Calculations on lanthanum oxide (La2O) (Cmc2_1) with PBEsol yield a volume per atom of 25 Å³ per atom. Calculations on Ca2Sc2Si2O (I4/mmm) with r2SCAN + spin-orbit coupling (remark: The undoped crystal's own electrons and holes change the coefficient by 10 μV/K or more up to 10²⁰ per cm³ at 300 K, up to 10²⁰ at 600 K and up to 10²¹ at 900 K, and the second set's often at heavier doping and lower temperature too. Those values, of which some even have their sign reversed, hang on the overlap, and on giving electrons and holes the same relaxation time. r2SCAN can close a real gap) yield a thermopower S (undoped, T = 300 K) of -20 μV/K, a thermopower S (undoped, T = 600 K) of -15 μV/K and a thermopower S (undoped, T = 900 K) of -5 μV/K. Calculations on F1 S1 Tb1 (P4/nmm) (at 300 K) with r²SCAN yield a heat-carrier mean free path (median) of 23 nm, a median speed of heat-carrying phonons of 2.8 km s⁻¹ and a thermal-conductivity-weighted median phonon lifetime of 8.0 ps. Calculations on intermetallic CuInGa (F-43m) with r²SCAN yield a reflectance at 450 nm of 83 %, a reflectance at 550 nm of 78 %, a reflectance at 633 nm of 63 % and a reflectance at 650 nm of 59 %. Calculations on CrGeSbO6 (P42nm) with r2SCAN+U yield a first moment of the normalized chromium partial phonon density of states of 333 cm⁻¹, a first moment of the normalized germanium partial phonon density of states of 276 cm⁻¹, a first moment of the normalized antimony partial phonon density of states of 246 cm⁻¹ and a first moment of the normalized oxygen partial phonon density of states of 507 cm⁻¹. With r²SCAN, we obtain for TiVC2 (P63/mmc) a magnetic moment on the vanadium atom of 0.45 μB. With AK13, we obtain for β-TeO2 (Pbca) (-1.5% biaxial strain in the (001) plane) a calculated band-gap energy of 3.1 eV. As measured, unstrained TeO2 (Pbca) has an optical gap of 3.7 eV (optical absorption). With r²SCAN, we obtain for magnesium hafnium oxide (MgHfO3) (R-3) an enthalpy of formation of -3.4 eV/atom. With r2SCAN+rVV10, we obtain for Ag2 As1 Sn1 Te4 (P2/m) a DOS at EF with SOC of 0.21 per eV per atom. Calculations on lanthanum aluminum sulfide (La3AlS) (Pm-3m) (on the lattice of La3ScS) with r2SCAN-L yield a N(E) within ~0.2 eV of EF of 0.654 states/eV per atom. With DD-RSH-CAM with spin-orbit coupling, we obtain for Cd1 Ge1 Li2 S4 (Pmn2_1) a calculated DD-RSH-CAM Eg(min. direct) − Eg(fundamental) of 0.00 eV. Calculations on lithium thallium scandium chloride (Li2TlScCl6) (R-3) with r2SCAN+rVV10 yield an electron effective mass mn* (density of states) of 6.2 m₀, an effective density of states for electrons at T = 300 K of 3.9e+20 cm^-3, an energy separation to the next conduction band of 0.03 eV, a hole effective mass mp* of 1.4 m₀, a density of states effective mass of holes of 1.6 m₀ and a NV (300 K) of 4.9e+19 cm^-3. With r²SCAN, we obtain for a (105)-oriented surface of ThCr2Si2-type LaCo2Si2 a γ_surf of 1.5 J/m². Calculations on intermetallic Cu2PtAl (I-4m2) with r²SCAN yield an average net Bader charge per Cu atom of -0.07 e, an average net Bader charge per Pt atom of -1.84 e and an average net Bader charge per Al atom of 1.98 e. With r²SCAN, we obtain for Mn1 S1 Se1 Zn1 (R3m) a volume per atom of 22 Å³ per atom. Calculations on intermetallic NbIrLi (P-62m) with PBEsol (remark: without LO-TO splitting) yield a top zone-centre optical mode of 510 cm⁻¹.